C5Hf2Nb2W (R3m), under biaxial strain of -0.8% in the (0001) plane
functional: DFT-HSE06
volume per atom: 11.2 A^3/atom

P2Pd2Pt5 (P-1)
functional: DFT-r2SCAN
volume per atom: 15.2 A^3/atom

Fe3CuO (Pm-3m)
functional: PET-OMat-S (machine-learned potential)
volume per atom: 14.1 A^3/atom

AlFe6GaNi8 (Cmmm)
functional: DFT-PBEsol
volume per atom: 11.0 A^3/atom

AgAuCdSiS4 (I-4)
functional: DFT-HSE06
volume per atom: 22.2 A^3/atom

Bi2Pd4Se7 (C2/m), NM calculation
functional: r2SCAN+rVV10
volume per atom: 26.0 A^3/atom

Cs3Ga2PtSb3 (P-62m)
functional: HSE06+D3
volume per atom: 34.2 A^3/atom

Ca3OSi (Pnma)
functional: DFT-r2SCAN
volume per atom: 20.8 A^3/atom
lab value: volume 20.98 Å³/atom (diffraction)

TaNbB4 (Pmmm)
functional: DFT-PBEsol
volume per atom: 9.1 A^3/atom

NiPt (I41/amd)
functional: DFT-r2SCAN
volume per atom: 13.1 A^3/atom

MoNiPt3Si7 (Pmm2)
functional: optPBE-vdW
volume per atom: 16.2 A^3/atom

BiO8SbSc2 (Immm)
functional: HISS+SOC
volume per atom: 12.0 A^3/atom